With PBE, we obtain for AuCu2In (P-3m1) a volume of 16.7 Å³ per atom. Calculations on ilmenite CdTiO3 (R-3) with AM05 yield a volume of 11.9 Å³ per atom. Experiment gives it a volume of 11.85 Å³/atom (diffraction). With r²SCAN, we obtain for LiMn2SnS6 (P-31m) a volume of 19.8 Å³ per atom. With LDA, we obtain for 1T-NiTe2 (P-3m1) (-1% axial strain in the [0001] direction) a volume of 21.3 Å³ per atom. In the lab, unstrained NiTe2 (P-3m1) shows a volume of 22.94 Å³/atom (diffraction). With PET-MAD-S 1.6+D3(BJ) (machine-learned potential), we obtain for CdCl2 (R-3m) (at 1.5 GPa) a volume of 23.4 Å³ per atom. As measured, CdCl2 (R-3m) at ambient pressure has a volume of 24.94 Å³/atom (diffraction). Calculations on Sr2WO4F2 (P-1) with r²SCAN yield a volume of 15.4 Å³ per atom. Calculations on rhombohedral Al4C3 (+0.8% axial strain in the [0001] direction) with PET-MAD-S 1.6 (machine-learned potential) yield a volume of 11.6 Å³ per atom. In experiments on unstrained Al4C3 (R-3m), the volume is 11.42 Å³/atom (diffraction). Calculations on cubic BAs ((001) in-plane biaxial strain of +1.5%) with r²SCAN yield a volume of 14.0 Å³ per atom. Experiment gives unstrained BAs (F-43m) a volume of 13.63 Å³/atom (diffraction). Calculations on BiSeI (P21/m) with r2SCAN+rVV10 yield a volume of 36.1 Å³ per atom. When BiSeI (Pnma) is measured, the volume is 32.34 Å³/atom (293 K, diffraction). Calculations on MgAl2As2 (R-3m) with r²SCAN yield a volume of 21.4 Å³ per atom. Calculations on Gd3Pd4 (R-3) with r²SCAN yield a volume of 21.1 Å³ per atom. Calculations on half-Heusler MgNiSb with revTPSS yield a volume of 18.1 Å³ per atom. Calculations on KCuSc2Te4 (P2/m) with r²SCAN yield a volume of 29.0 Å³ per atom. With r²SCAN, we obtain for IrCuAl2 (P4/mmm) a volume of 13.2 Å³ per atom. Calculations on CaScPd2 (Fm-3m) with PBE yield a volume of 19.8 Å³ per atom. Calculations on NaCuMnS2 (P21/m) with r²SCAN yield a volume of 18.2 Å³ per atom. Calculations on CsClF4 (Cmmm) with HSE06 yield a volume of 20.9 Å³ per atom. With PBE+D4, we obtain for zinc-blende GaAs (F-43m) (-3% biaxial strain in the (001) plane) a volume of 22.0 Å³ per atom. In the lab, unstrained GaAs (F-43m) shows a volume of 22.59 Å³/atom (diffraction). With MACE-MPA-0 (machine-learned potential), we obtain for TlO4Cl (F-43m) a volume of 19.2 Å³ per atom. As measured, it has a volume of 18.36 Å³/atom (diffraction). Calculations on ScMnGa (P4/nmm) with r²SCAN yield a volume of 18.0 Å³ per atom. With PET-OMAD-S (machine-learned potential), we obtain for GaCu (P3m1) a volume of 13.9 Å³ per atom. Calculations on GeC (R-3m) with r²SCAN yield a volume of 12.3 Å³ per atom. With PET-OMAD-S (machine-learned potential), we obtain for BAl2As3 (P3m1) a volume of 19.8 Å³ per atom. With r2SCAN+rVV10, we obtain for Rb2PtBr2Cl3 (I4/mmm) a volume of 31.1 Å³ per atom.